Computed values

Pb<sub>8</sub>O<sub>13</sub>As<sub>2</sub> (C2/m, no. 12)
functional: DFT (r2SCAN)
electron occupation of the 6s subshell per lead atom: 1.7
normalized first moment of the occupied Pb 6s projected density of states about the VBM: -5.64 eV
electron occupation of the 6p subshell per lead atom: 1.1
normalized first moment of the occupied Pb 6p projected density of states about the VBM: -2.57 eV
electron occupation of the 4s subshell per arsenic atom: 0.5
normalized first moment of the occupied As 4s projected density of states about the VBM: -8.73 eV

In<sub>2</sub>ZnZr (P4/mmm, no. 123)
functional: DFT (r2SCAN)
calculated energy band gap: 0.00 eV

monoclinic Al<sub>2</sub>SrO<sub>4</sub>, Sr interstitial
functional: r2SCAN with HSE06 band edges
remark: further charges may be stable
unpaired electron number in the q = +2 state: 0.00
unpaired electron number in the q = +1 state: 1

damiaoite (In<sub>2</sub>Pt)
functional: DFT (r2SCAN)
stiffness matrix element C<sub>11</sub>: 147 GPa
stiffness matrix element C<sub>12</sub>: 88.9 GPa
stiffness matrix element C<sub>44</sub>: 33.1 GPa

hcp Al (P6<sub>3</sub>/mmc, no. 194), at 300 kelvin
functional: DFT (r2SCAN)
remark: metallic, and in good metals electrons carry most of the heat; the lattice part leaves out scattering by electrons, so may be too high
electronic thermal conductivity from the Wiedemann–Franz law at room temperature: 300 W/mK
a-axis phonon thermal conductivity κ<sub>ph</sub>: 12 W/mK
κ<sub>lat</sub> (b axis): 12 W/mK
lattice part of the thermal conductivity along c: 9.8 W/mK
experiment: Al (Fm-3m): thermal conductivity 237 W/(m K) (300 K); Al (fcc, Fm-3m): thermal conductivity 238 W/(m K) (293 K)

InAg<sub>3</sub>La<sub>3</sub> (P-1, no. 2), Pb dopant on an Ag site (next to 1 Ag, 1 In and 7 La), 1 out of 12
functional: DFT (r2SCAN)
unit-cell edge length a: 4.654 angstrom
cell length b: 6.176 angstrom
c lattice constant: 15.13 angstrom
⟨d⟩ from the doped site to its 9 NNs: 3.318 angstrom
per-atom volume change ΔV/V<sub>0</sub>: 1.359 %

ordered CdS<sub>0.75</sub>Se<sub>0.25</sub> (110) (Pmn2<sub>1</sub>, no. 31), 10.9 Å thick film
functional: DFT (r2SCAN)
surface electron affinity (EA): 4.24 eV

Ni<sub>3</sub>CoY<sub>2</sub> (R-3m, no. 166)
functional: DFT (r2SCAN)
main component V<sub>zz</sub> of the EFG tensor at Co: 2.87 ×10²¹ V/m²
Co quadrupolar asymmetry parameter η<sub>Q</sub>: 0.04
absolute value of the nuclear quadrupole coupling constant of cobalt: 29.2 MHz
highest Co NQR frequency: 6.25 MHz

α-quartz SiO2 (P3221), N on O's site next to interstitial Li
functional: hybrid DFT (HSE06)
remark: the host may rearrange around N_O–Li_i(-2); some electrons of N_O–Li_i(-2) may be the host's own
metastable (1−/2−) CTL above the VBM: 7.03 eV
metastable (1−/2−) CTL below the CBM: 0.75 eV

Mg<sub>2</sub>BaLi<sub>10</sub> (Fmmm, no. 69)
functional: r2SCAN with the coupling to phonons
Sommerfeld coefficient γ (r2SCAN, SOC-corrected where applicable): 22.00 mJ/(mol K²)

GaGeTe (R-3m, no. 166), Se dopant on a Te site, optimal growth conditions for forming the defect
functional: r2SCAN+rVV10 with HSE06 band edges
energy of formation for net charge 0 with the electron chemical potential at the VBM: 0.04 eV
energy of formation for net charge -2 with the electron chemical potential at the VBM: 2.81 eV

ZnCdY (P-62m, no. 189)
functional: DFT (r2SCAN)
plasma energy ħω_p: 3.56 eV
rms band velocity at the Fermi level: 4.33 ×10⁵ m/s
λ × ρ<sub>0</sub>: 18.2 ×10⁻¹⁶ Ω m²
ħω_p,min: 2.39 eV
largest principal plasma frequency: 5.16 eV
ρλ along the most favorable axis: 9.06 ×10⁻¹⁶ Ω m²

Gd2CoSi2 (C2/m)
functional: DFT (r2SCAN)
stiffness matrix element C<sub>44</sub>: 74.4 GPa
stiffness matrix element C<sub>55</sub>: 56.6 GPa
stiffness matrix element C<sub>66</sub>: 74.5 GPa
stiffness matrix element C<sub>15</sub>: -16.4 GPa
stiffness matrix element C<sub>25</sub>: 7.7 GPa
stiffness matrix element C<sub>35</sub>: 3.1 GPa

Cs<sub>2</sub>CaAg<sub>2</sub>(SCN)<sub>6</sub>·2H<sub>2</sub>O (P2<sub>1</sub>/c, no. 14)
functional: hybrid DFT (HSE06)
calculated minimum direct band gap: 4.50 eV
calculated band gap with SOC: 4.44 eV

Cu8SiSe6 (Pmn21), Cu on Si's site
functional: r2SCAN with HSE06 band edges
remark: further charges may be stable; By its imaginary polar vibration the perfect crystal would distort at 0 K, and these numbers are for the undistorted form
photoluminescence linewidth at room temperature for recombination of a valence-band hole with the defect in charge state -2: 0.21 eV

CuBSeS (Cc, no. 9), N dopant on a Se site
functional: hybrid DFT (HSE06)
(0/1−) CTL above the VBM: 0.07 eV
(0/1−) CTL below the CBM: 2.31 eV

C<sub>10</sub>H<sub>6</sub>Cl<sub>6</sub>CoN<sub>2</sub> (P-4b2, no. 117)
functional: r2SCAN+rVV10
hull distance: 232 meV atom⁻¹
cohesive energy: 4.74 eV atom⁻¹
mass per unit volume: 2.13 g/cm3

IrHfGe (P-62m, no. 189)
functional: DFT (r2SCAN)
plasma energy ħω_p: 2.63 eV
rms band velocity at the Fermi level: 2.89 ×10⁵ m/s
λ × ρ<sub>0</sub>: 22.9 ×10⁻¹⁶ Ω m²
ħω_p,min: 2.09 eV
largest principal plasma frequency: 3.46 eV
ρλ along the most favorable axis: 15.0 ×10⁻¹⁶ Ω m²

WCdBa<sub>2</sub>O<sub>6</sub> (C2/m, no. 12)
functional: r2SCAN shifted to the HSE06 gap
static index of refraction (electronic only): 2.09
ion-clamped dielectric constant: 4.39
refractive index n (λ = 589 nm): 2.15
double refraction at long wavelengths: 0.007
birefringence (λ = 589 nm): 0.008
Abbe number V<sub>d</sub>: 29

ordered Sc<sub>3</sub>Ga<sub>0.5</sub>Al<sub>0.5</sub> (P4/mmm, no. 123)
functional: DFT (r2SCAN)
CIELAB lightness L*: 79
redness (a*): 0.00
CIE b*: 15
CIELAB chroma C*: 15

SnTe (Cmcm, no. 63)
functional: rev-vdW-DF2
volume per atom: 32.4 Å³ per atom
experiment: SnTe (Fm-3m): volume 31.55 Å³/atom (diffraction)

dravite tourmaline NaMg<sub>3</sub>Al<sub>6</sub>Si<sub>6</sub>O<sub>31</sub>B<sub>3</sub>H<sub>4</sub>
functional: DFT (r2SCAN)
phonon free energy at 50 K: 115 meV atom⁻¹
phonon free energy at 100 K: 115 meV atom⁻¹
phonon free energy at 200 K: 110 meV atom⁻¹
phonon free energy at 298 K: 101 meV atom⁻¹
phonon free energy at 600 K: 43 meV atom⁻¹
phonon free energy at 1000 K: -83 meV atom⁻¹

FrCuGaF6 (Imma)
functional: DFT (r2SCAN)
magnitude of the spin contribution to the copper magnetic moment in the presence of SOC: 0.77 Bohr magnetons

graphite (C) (P6<sub>3</sub>/mmc, no. 194)
functional: AK13
reflectivity at 589 nm: 26.30 %
refractive index n (λ = 589 nm): 2.398
extinction coefficient at 589 nm: 1.212
refractive index n (λ = 193 nm): 0.843
experiment: refractive index 2.5 (graphite, at 589 nm)